With r2SCAN meta-GGA, we obtain for ScNb$_{2}$Rh$_{9}$ in P4/mmm a length of lattice vector a of 3.878 angstrom and a c-axis length of 11.63 angstrom.
Calculations on Mg$_{3}$Ir$_{2}$ZnSi$_{2}$ in P3m1 with r2SCAN meta-GGA yield a B$_{0}$ of 127 GPa.
Calculations on TiRh$_{3}$Zn$_{2}$ in Cmmm with r2SCAN meta-GGA yield a free-carrier plasma frequency of 3.59 eV, a root mean square (RMS) electron velocity on the Fermi surface of 5.04 ×10⁵ m/s, a figure of merit ρ$_{0λ}$ of 20.4 ×10⁻¹⁶ Ω m², an ω$_{p}$,min of 3.21 eV, a Drude plasma energy (maximum over directions) of 4.01 eV and a ρλ along the most favorable axis of 17.3 ×10⁻¹⁶ Ω m².
Calculations on SrMgSnSe4 in Fdd2 with AM05 yield a heat of formation of -1.08 eV per atom.
With vdW-DF, we obtain for the Zr$_{2}$Ni$_{2}$Sn (100) surface in P4$_{2}$/mnm (10.5 Å film) an E$_{vac}$ − E$_{F}$ of 3.21 eV.
With r2SCAN meta-GGA, we obtain for TiNbMo in I4mm a Nb–Mo nearest-neighbor distance of 2.72 angstrom and a Ti–Mo nearest-neighbor distance of 2.75 angstrom.
With HSE06 hybrid DFT, we obtain for the point defect $\mathrm{V_{Ge}}^{×}$ (site 2 of 3) in Sr$_{2}$PtNi$_{3}$Ge$_{4}$ in P-4m2 (30-atom cell) an electronic density of states near the Fermi level (within about 0.4 eV) of 0.466 states/eV per atom.
With r2SCAN meta-GGA, we obtain for La$_{2}$Cu$_{3}$ZnGa$_{4}$ in P-4m2 an unsigned quadrupole coupling constant (QCC) of Zn of 7.22 MHz and a highest-frequency Zn NQR line of 2.17 MHz.
Calculations on the BaPt$_{2}$O$_{6}$ (10-11) surface in P-31m (terminated by 2 O, with Pt beneath) with r2SCAN meta-GGA yield a local moment on the platinum atoms nearest the surface of 0.37 μB.
With r²SCAN+rVV10, we obtain for Cs$_{2}$AsS$_{5}$ in P-1 an average partial charge on cesium by Bader partitioning of 0.83 e, an average partial charge on arsenic by Bader partitioning of 1.14 e and an average partial charge on sulfur by Bader partitioning of -0.56 e.
Calculations on the Cu$_{12}$Al$_{3}$Si (001) surface in P4/mmm with r2SCAN meta-GGA yield a surface formation energy of 1.78 J/m².
Calculations on zircon-type YbAsO$_{4}$ (+1.5% uniaxial strain along [001]) with DFT (PBEsol) yield a V/N of 12.6 Å3/atom. In the lab, unstrained YbAsO4 (I41/amd) shows a volume of 12.64 Å³/atom (293 K, diffraction).
With r²SCAN+rVV10, we obtain for C3H8ON2 in P21212 an effective mass of holes in the b direction of 3.3 mₑ, a hole mass parallel to the c-axis of 14 mₑ and a m$_{h}$* along a of 15 mₑ.
Calculations on ZnTiN2 in I-42d (+2.25% shear strain between [001] and [100]) with DFT (PBEsol) yield a lowest optical-branch frequency at the BZ center (negative for an imaginary mode) of 151.7 cm⁻¹, an ε$_{∞}$ (isotropic average) of 8.209 and a long-wavelength index of refraction (isotropic average) of 2.865.
Calculations on PaRuP in P-6m2 with r2SCAN meta-GGA yield a Pa 6d partial density of states at the Fermi level per eV per Pa atom of 0.32, a Pa 5f partial density of states at the Fermi level per eV per Pa atom of 0.57, a Ru 4d partial density of states at the Fermi level per eV per Ru atom of 0.29 and a P 3p partial density of states at the Fermi level per eV per P atom of 0.18.
Calculations on In$_{8}$Sb$_{7}$As in F-43m with r2SCAN meta-GGA (remark: without scattering by electrons; metallic, and in good metals electrons carry most of the heat; the lattice part leaves out scattering by electrons, so may be too high) yield a κ$_{ph}$,a (300 K, r2SCAN BTE) of 12.25 W m⁻¹ K⁻¹, a κ$_{lat}$,b (300 K, BTE, r2SCAN) of 12.25 W m⁻¹ K⁻¹, a c-axis lattice thermal conductivity at 300 K from the Boltzmann transport equation with r2SCAN of 12.25 W m⁻¹ K⁻¹, a lattice contribution to the thermal conductivity at 300 K (directional average, single isotope per element, r2SCAN + BTE) of 12.33 W m⁻¹ K⁻¹ and a maximum directional lattice thermal conductivity at 300 K from the Boltzmann transport equation with r2SCAN of 12.25 W m⁻¹ K⁻¹.